First-principles data

crystal & space group & system & experimental value & theory & mean atomic volume [Å³/atom] \\
\hline
HfIn₂ intermetallic & Cmcm & - & - & r2SCAN & 22.2 \\
Pb₂Cd₂SnS₅ (lead cadmium tin sulfide) & I4mm & - & - & HSE06 & 24.2 \\
Ca3 Hf1 La1 O9 Ta1 & P2₁/c & - & - & r2SCAN & 13.4 \\
ScInZnSe3 & Cmcm & +2% biaxial strain in the (010) plane & - & r2SCAN & 25.4 \\
V₆PdSi (vanadium palladium silicide) & Pm3̄ & - & - & LDA & 12.6 \\
Ge2 Ir3 Te1 & P2₁/c & - & - & LDA & 16.6 \\
C1 Ge3 Si4 & Amm2 & at 9 gigapascals & - & PBEsol & 16.9 \\
B2 RuGa & - & - & volume 13.64 Å³/atom (diffraction) & r2SCAN & 13.5 \\